BiMgO(AsO₄) in P1̄, #2 / r²SCAN / frequency of the highest phonon mode 899 cm⁻¹ / highest zone-centre LO frequency 899 cm⁻¹ / arithmetic mean of the phonon frequencies 376 cm⁻¹ / first-moment Debye temperature 722 K / largest gap in the vibrational density of states (VDOS) 151 cm⁻¹ / zero-point vibrational energy 70.0 meV/atom
Ga7AlSb8 in F-43m / r2SCAN+rVV10 / frequency of the highest phonon mode 324 cm⁻¹ / highest zone-centre LO frequency 324 cm⁻¹ / arithmetic mean of the phonon frequencies 154 cm⁻¹ / first-moment Debye temperature 296 K / largest gap in the vibrational density of states (VDOS) 78 cm⁻¹ / zero-point vibrational energy 28.7 meV/atom
PbCdOCl₂ in P2₁/c, #14 / r²SCAN / frequency of the highest phonon mode 505 cm⁻¹ / highest zone-centre LO frequency 505 cm⁻¹ / arithmetic mean of the phonon frequencies 172 cm⁻¹ / first-moment Debye temperature 331 K / largest gap in the vibrational density of states (VDOS) 62 cm⁻¹ / zero-point vibrational energy 32.1 meV/atom
half-Heusler TiNiSn in F-43m / r²SCAN / frequency of the highest phonon mode 290 cm⁻¹ / highest zone-centre LO frequency 290 cm⁻¹ / arithmetic mean of the phonon frequencies 197 cm⁻¹ / first-moment Debye temperature 378 K / largest gap in the vibrational density of states (VDOS) 30 cm⁻¹ / zero-point vibrational energy 36.7 meV/atom; vs experiment: Debye temperature = 417 K (calorimetric, low-temperature specific heat)